Calculated properties

We ran r²SCAN on ScNi2Pt2Au in Imm2 (+1.6% biaxial strain in the (001) plane) and found that its lattice constant a is 4.941 Å, its lattice constant b is 5.376 Å, its lattice constant c is 6.853 Å, its density is 13.67 g/cm³, its mean distance to the nearest neighbour is 2.592 Å and its shortest distance from Sc to its first shell of neighbours is 2.857 Å.
When Hf2PtSe3STe2 in Cm ((001) in-plane biaxial strain of +3%) is calculated with r2SCAN+D3(BJ), the lattice constant a is 19.58 Å, the lattice constant b is 3.909 Å, the lattice constant c is 6.175 Å, the density is 7.567 g/cm³, the mean distance to the nearest neighbour is 2.597 Å and the shortest distance from Te to its first shell of neighbours is 2.689 Å.
When alpha-MgH2 is calculated with BLYP, the lattice constant a is 4.552 Å and the lattice constant c is 3.002 Å. Experiment gives it a = 4.517, c = 3.02 Å (tetragonal).
We ran r²SCAN on the Fe_Ir defect in LaIrNi2 in R3m (sublattice concentration 1/8) and found that its lattice constant a is 4.222 Å, its lattice constant c is 14.58 Å, its mean distance from the doped site to its 7 nearest neighbours is 2.483 Å and its change in volume per atom is -0.516 %.
When HfZr5Ru4 in P4/mmm is calculated with r²SCAN, the lattice constant a is 3.261 Å and the lattice constant c is 17.24 Å.
When KAuCl2 in R-3m is calculated with HSE, the lattice constant a is 4.982 Å, the lattice constant c is 21.94 Å, the density is 3.242 g/cm³ and the mean distance to the nearest neighbour is 2.502 Å.
When Ca4PbTe5 in I4/mmm (pressure: 1 GPa) is calculated with r²SCAN, the lattice constant a is 4.502 Å, the lattice constant c is 31.86 Å, the density is 5.170 g/cm³, the mean distance to the nearest neighbour is 3.167 Å, the shortest distance from Te to its first shell of neighbours is 3.156 Å and the longest distance from Te to its first shell of neighbours is 3.233 Å.
We ran r²SCAN on Cr4Al3 in I4/mmm ((001) in-plane biaxial strain of +1.6%) (remark: doubtful) and found that its lattice constant a is 3.041 Å, its lattice constant c is 20.74 Å, its density is 5.005 g/cm³, its mean distance to the nearest neighbour is 2.568 Å, its shortest distance from Al to its first shell of neighbours is 2.596 Å and its longest distance from Al to its first shell of neighbours is 3.156 Å.
We ran r²SCAN on WHf3S4Se4 in R3m and found that its lattice constant a is 7.440 Å, its lattice constant c is 17.32 Å, its density is 6.981 g/cm³ and its mean distance to the nearest neighbour is 2.523 Å.
We ran r²SCAN on La4As2TeS in Imma and found that its lattice constant a is 8.735 Å, its lattice constant b is 8.820 Å, its lattice constant c is 12.41 Å, its density is 6.008 g/cm³, its mean distance to the nearest neighbour is 3.052 Å and its shortest distance between two atoms is 3.000 Å.
We ran r²SCAN on Al4InGaP4As2 in Cm (under uniaxial strain of +4.5% in the [001] direction) and found that its lattice constant a is 20.66 Å, its lattice constant b is 3.914 Å, its lattice constant c is 7.177 Å, its density is 3.474 g/cm³, its mean distance to the nearest neighbour is 2.405 Å and its shortest distance from Al to its first shell of neighbours is 2.356 Å.
When 4H-ZnS (under uniaxial strain of +1.6% in the [0001] direction) is calculated with r²SCAN, the lattice constant a is 3.793 Å, the lattice constant c is 12.66 Å, the density is 4.102 g/cm³, the mean distance to the nearest neighbour is 2.337 Å, the shortest distance from Zn to its first shell of neighbours is 2.336 Å and the longest distance from Zn to its first shell of neighbours is 2.353 Å. In the lab, unstrained ZnS (4H, P63mc) shows a = 3.814, c = 12.46 Å. In the lab, unstrained ZnS (α (hexagonal), P63mc) shows a density of 4.09 g/cm³ (theoretical density).
We ran HSE on cubic CdSe in F-43m and found that its lattice constant a is 6.145 Å. In the lab, it shows a = 6.05 Å (cubic, 300 K).
When Ti-site vanadium (site 1 of 2) in TiSi3C4 in P3m1 (x_V = 12.5%) is calculated with r²SCAN, the lattice constant a is 3.123 Å, the lattice constant c is 20.73 Å, the mean distance from the doped site to its 4 nearest neighbours is 1.917 Å and the change in volume per atom is -0.454 %.
When Heusler Co2MnSn is calculated with AM05, the lattice constant a is 5.893 Å. As measured, it has a = 5.999 Å (L2_1 Heusler).
When MgCN2 in R-3m is calculated with HSE, the lattice constant a is 3.275 Å, the lattice constant c is 14.09 Å, the density is 2.448 g/cm³, the mean distance to the nearest neighbour is 1.465 Å, the shortest distance from Mg to its first shell of neighbours is 2.203 Å and the longest distance from Mg to its first shell of neighbours is 2.203 Å. In experiments on it, a = 3.273, c = 14.128 Å (powder X-ray diffraction).
We ran r²SCAN on Pd4AuIn in C2/m (pressure: 3 GPa) and found that its lattice constant a is 8.876 Å, its lattice constant b is 3.915 Å, its lattice constant c is 5.731 Å, its density is 12.96 g/cm³, its mean distance to the nearest neighbour is 2.795 Å and its shortest distance from In to its first shell of neighbours is 2.791 Å.
When Sr3Bi2 in P-3m1 is calculated with GGA-PBEsol, the lattice constant a is 5.624 Å, the lattice constant c is 7.154 Å, the density is 5.769 g/cm³ and the mean distance to the nearest neighbour is 3.382 Å.
When the P_S defect (site 2 of 5) in TaW3S5Te3 in Pm (sublattice concentration 1/10) is calculated with r2SCAN+rVV10, the lattice constant a is 5.749 Å, the lattice constant b is 3.339 Å, the lattice constant c is 13.31 Å, the mean distance from the doped site to its 3 nearest neighbours is 2.418 Å and the change in volume per atom is 0.332 %.
We ran HSE on Na substituting for Ca in Ca2MoO5 in C2 (1 in 8) and found that its lattice constant a is 10.48 Å, its lattice constant b is 4.380 Å, its lattice constant c is 6.429 Å, its mean distance from the doped site to its 6 nearest neighbours is 2.505 Å and its change in volume per atom is 0.720 %.
We ran r²SCAN on PdGeTe in P2_13 and found that its lattice constant a is 6.328 Å.
When Ta2GaC MAX phase in P6_3/mmc (pressure: 16 GPa) is calculated with r²SCAN, the lattice constant a is 3.036 Å, the lattice constant c is 13.33 Å, the density is 13.85 g/cm³, the mean distance to the nearest neighbour is 2.292 Å, the shortest distance from Ta to its first shell of neighbours is 2.146 Å and the longest distance from Ta to its first shell of neighbours is 2.146 Å. Experiment gives Ta2GaC (MAX phase, P63/mmc) at ambient pressure a = 3.1, c = 13.57 Å. Experiment gives Ta2GaC (P63/mmc) at ambient pressure a density of 13.05 g/cm³ (theoretical density from lattice parameters).
We ran optB88-vdW on type-II clathrate Na3Si17 and found that its lattice constant a is 14.803 Å. When it is measured, a = 14.717 Å (single crystal, X-ray diffraction from).
We ran r²SCAN on Ni2B in I4/mcm and found that its lattice constant a is 4.927 Å, its lattice constant c is 4.214 Å, its density is 8.323 g/cm³, its mean distance to the nearest neighbour is 2.111 Å, its shortest distance from B to its first shell of neighbours is 2.107 Å and its longest distance from B to its first shell of neighbours is 2.113 Å. As measured, it has a = 4.992, c = 4.247 Å and a density of 7.9 g/cm³ (298 K).